Calculated properties

LuZnPO [P4/nmm], temperature: 300 / Boltzmann equation in PET-MAD (on a structure that the potential relaxed and DFT didn't) / average phonon thermal conductivity at 300 K from Boltzmann transport with an ML potential 6.40 W/m·K / BTE-calculated κ_latt in the direction of easiest heat flow at 300 K (ML interatomic potential) 8.50 W/m·K / LTC in the most thermally resistive direction at 300 K from the phonon Boltzmann equation with MLIP force constants 2.20 W/m·K / highest-to-lowest directional ratio of lattice thermal conductivity κl at 300 K obtained by solving the BTE with a machine learning potential (MLP) 3.90 / isotropic average of κl at 300 K in the absence of isotopic disorder (MLFF-based Boltzmann transport calculation) 6.50 W/m·K / average fractional linewidth Γ/ω at T = 300 K from the phonon BTE with an ML potential 2.0 %
Li3Tm5P2S6 [R3m], temperature: 300 / Boltzmann equation in PET-OMat, on a structure that the potential relaxed and DFT didn't / average phonon thermal conductivity at 300 K from Boltzmann transport with an ML potential 4.96 W/m·K / BTE-calculated κ_latt in the direction of easiest heat flow at 300 K (ML interatomic potential) 6.52 W/m·K / LTC in the most thermally resistive direction at 300 K from the phonon Boltzmann equation with MLIP force constants 1.84 W/m·K / highest-to-lowest directional ratio of lattice thermal conductivity κl at 300 K obtained by solving the BTE with a machine learning potential (MLP) 3.54 / isotropic average of κl at 300 K in the absence of isotopic disorder (MLFF-based Boltzmann transport calculation) 4.98 W/m·K / average fractional linewidth Γ/ω at T = 300 K from the phonon BTE with an ML potential 2.2 %
PbSe3Zr [Pnma], temperature: 300 / Boltzmann equation in PET-MAD, on a structure that the potential relaxed and DFT didn't / average phonon thermal conductivity at 300 K from Boltzmann transport with an ML potential 0.93 W/m·K / BTE-calculated κ_latt in the direction of easiest heat flow at 300 K (ML interatomic potential) 0.96 W/m·K / LTC in the most thermally resistive direction at 300 K from the phonon Boltzmann equation with MLIP force constants 0.91 W/m·K / highest-to-lowest directional ratio of lattice thermal conductivity κl at 300 K obtained by solving the BTE with a machine learning potential (MLP) 1.06 / isotropic average of κl at 300 K in the absence of isotopic disorder (MLFF-based Boltzmann transport calculation) 0.94 W/m·K / average fractional linewidth Γ/ω at T = 300 K from the phonon BTE with an ML potential 6.9 %
AgSr2ReO6 [P21/c], temperature: 300 / Boltzmann equation in PET-MAD, on a structure that the potential relaxed and DFT didn't / average phonon thermal conductivity at 300 K from Boltzmann transport with an ML potential 1.60 W/m·K / BTE-calculated κ_latt in the direction of easiest heat flow at 300 K (ML interatomic potential) 1.83 W/m·K / LTC in the most thermally resistive direction at 300 K from the phonon Boltzmann equation with MLIP force constants 1.45 W/m·K / highest-to-lowest directional ratio of lattice thermal conductivity κl at 300 K obtained by solving the BTE with a machine learning potential (MLP) 1.26 / isotropic average of κl at 300 K in the absence of isotopic disorder (MLFF-based Boltzmann transport calculation) 1.60 W/m·K / average fractional linewidth Γ/ω at T = 300 K from the phonon BTE with an ML potential 4.6 %
Cs2O4U [I4/mmm], temperature: 300 / Boltzmann equation in PET-OMat, on a structure that the potential relaxed and DFT didn't / average phonon thermal conductivity at 300 K from Boltzmann transport with an ML potential 3.20 W/m·K / BTE-calculated κ_latt in the direction of easiest heat flow at 300 K (ML interatomic potential) 4.39 W/m·K / LTC in the most thermally resistive direction at 300 K from the phonon Boltzmann equation with MLIP force constants 0.84 W/m·K / highest-to-lowest directional ratio of lattice thermal conductivity κl at 300 K obtained by solving the BTE with a machine learning potential (MLP) 5.25 / isotropic average of κl at 300 K in the absence of isotopic disorder (MLFF-based Boltzmann transport calculation) 3.22 W/m·K / average fractional linewidth Γ/ω at T = 300 K from the phonon BTE with an ML potential 3.3 %
Ba2BiAlO6 [Fm-3m], temperature: 300 / Boltzmann equation in PET-MAD, on a structure that the potential relaxed and DFT didn't / average phonon thermal conductivity at 300 K from Boltzmann transport with an ML potential 5.96 W/m·K / BTE-calculated κ_latt in the direction of easiest heat flow at 300 K (ML interatomic potential) 5.96 W/m·K / LTC in the most thermally resistive direction at 300 K from the phonon Boltzmann equation with MLIP force constants 5.96 W/m·K / highest-to-lowest directional ratio of lattice thermal conductivity κl at 300 K obtained by solving the BTE with a machine learning potential (MLP) 1.00 / isotropic average of κl at 300 K in the absence of isotopic disorder (MLFF-based Boltzmann transport calculation) 5.97 W/m·K / average fractional linewidth Γ/ω at T = 300 K from the phonon BTE with an ML potential 2.7 %
IrSbZr [F-43m], temperature: 300 / Boltzmann equation in PET-MAD, on a structure that the potential relaxed and DFT didn't / average phonon thermal conductivity at 300 K from Boltzmann transport with an ML potential 14.64 W/m·K / BTE-calculated κ_latt in the direction of easiest heat flow at 300 K (ML interatomic potential) 14.64 W/m·K / LTC in the most thermally resistive direction at 300 K from the phonon Boltzmann equation with MLIP force constants 14.64 W/m·K / highest-to-lowest directional ratio of lattice thermal conductivity κl at 300 K obtained by solving the BTE with a machine learning potential (MLP) 1.00 / isotropic average of κl at 300 K in the absence of isotopic disorder (MLFF-based Boltzmann transport calculation) 14.98 W/m·K / average fractional linewidth Γ/ω at T = 300 K from the phonon BTE with an ML potential 0.4 % [expt.: thermal conductivity 9.5 W/(m K) (polycrystal, 97% dense, 300 K, laser flash)]
K2PtSe2 [Immm], temperature: 300 / Boltzmann equation in PET-MAD, on a structure that the potential relaxed and DFT didn't / average phonon thermal conductivity at 300 K from Boltzmann transport with an ML potential 2.99 W/m·K / BTE-calculated κ_latt in the direction of easiest heat flow at 300 K (ML interatomic potential) 6.25 W/m·K / LTC in the most thermally resistive direction at 300 K from the phonon Boltzmann equation with MLIP force constants 1.25 W/m·K / highest-to-lowest directional ratio of lattice thermal conductivity κl at 300 K obtained by solving the BTE with a machine learning potential (MLP) 5.01 / isotropic average of κl at 300 K in the absence of isotopic disorder (MLFF-based Boltzmann transport calculation) 3.02 W/m·K / average fractional linewidth Γ/ω at T = 300 K from the phonon BTE with an ML potential 2.5 %
La4PoO4Se [P4/mmm], temperature: 300 / Boltzmann equation in PET-MAD, on a structure that the potential relaxed and DFT didn't / average phonon thermal conductivity at 300 K from Boltzmann transport with an ML potential 8.00 W/m·K / BTE-calculated κ_latt in the direction of easiest heat flow at 300 K (ML interatomic potential) 10.64 W/m·K / LTC in the most thermally resistive direction at 300 K from the phonon Boltzmann equation with MLIP force constants 2.72 W/m·K / highest-to-lowest directional ratio of lattice thermal conductivity κl at 300 K obtained by solving the BTE with a machine learning potential (MLP) 3.91 / isotropic average of κl at 300 K in the absence of isotopic disorder (MLFF-based Boltzmann transport calculation) 8.08 W/m·K / average fractional linewidth Γ/ω at T = 300 K from the phonon BTE with an ML potential 1.4 %
SrGa2S4 [I422], temperature: 300 / Boltzmann equation in PET-MAD, on a structure that the potential relaxed and DFT didn't / average phonon thermal conductivity at 300 K from Boltzmann transport with an ML potential 3.16 W/m·K / BTE-calculated κ_latt in the direction of easiest heat flow at 300 K (ML interatomic potential) 6.00 W/m·K / LTC in the most thermally resistive direction at 300 K from the phonon Boltzmann equation with MLIP force constants 1.73 W/m·K / highest-to-lowest directional ratio of lattice thermal conductivity κl at 300 K obtained by solving the BTE with a machine learning potential (MLP) 3.46 / isotropic average of κl at 300 K in the absence of isotopic disorder (MLFF-based Boltzmann transport calculation) 3.18 W/m·K / average fractional linewidth Γ/ω at T = 300 K from the phonon BTE with an ML potential 2.9 %
Mg4O6Pt [C2/m], temperature: 300, grain: 20 / Boltzmann equation in PET-MAD (on a structure that the potential relaxed and DFT didn't) / average phonon thermal conductivity at 300 K from Boltzmann transport with an ML potential 10.40 W/m·K / BTE-calculated κ_latt in the direction of easiest heat flow at 300 K (ML interatomic potential) 12.10 W/m·K / LTC in the most thermally resistive direction at 300 K from the phonon Boltzmann equation with MLIP force constants 8.90 W/m·K / highest-to-lowest directional ratio of lattice thermal conductivity κl at 300 K obtained by solving the BTE with a machine learning potential (MLP) 1.36 / isotropic average of κl at 300 K in the absence of isotopic disorder (MLFF-based Boltzmann transport calculation) 10.60 W/m·K / average fractional linewidth Γ/ω at T = 300 K from the phonon BTE with an ML potential 1.6 %
Au2BaP4 [Fddd], temperature: 300 / Boltzmann equation in PET-MAD, on a structure that the potential relaxed and DFT didn't / average phonon thermal conductivity at 300 K from Boltzmann transport with an ML potential 1.64 W/m·K / BTE-calculated κ_latt in the direction of easiest heat flow at 300 K (ML interatomic potential) 2.43 W/m·K / LTC in the most thermally resistive direction at 300 K from the phonon Boltzmann equation with MLIP force constants 0.41 W/m·K / highest-to-lowest directional ratio of lattice thermal conductivity κl at 300 K obtained by solving the BTE with a machine learning potential (MLP) 5.98 / isotropic average of κl at 300 K in the absence of isotopic disorder (MLFF-based Boltzmann transport calculation) 1.64 W/m·K / average fractional linewidth Γ/ω at T = 300 K from the phonon BTE with an ML potential 2.3 %